{"formula": "cubic Ba2MnTeO6", "sg": "Fm-3m, No. 225", "xc": "r²SCAN+U", "per-axis rms displacement of Ba atoms from equilibrium at 298 K [Å]": 0.076, "per-axis rms displacement of Mn atoms from equilibrium at 298 K [Å]": 0.072, "per-axis rms displacement of Te atoms from equilibrium at 298 K [Å]": 0.053, "per-axis rms displacement of O atoms from equilibrium at 298 K [Å]": 0.089}
{"formula": "XA-type Mn2CoGa", "xc": "HISS", "calculated band-gap energy [eV]": 0.0, "lab value": "band gap = 0 eV (metallic, no gap)"}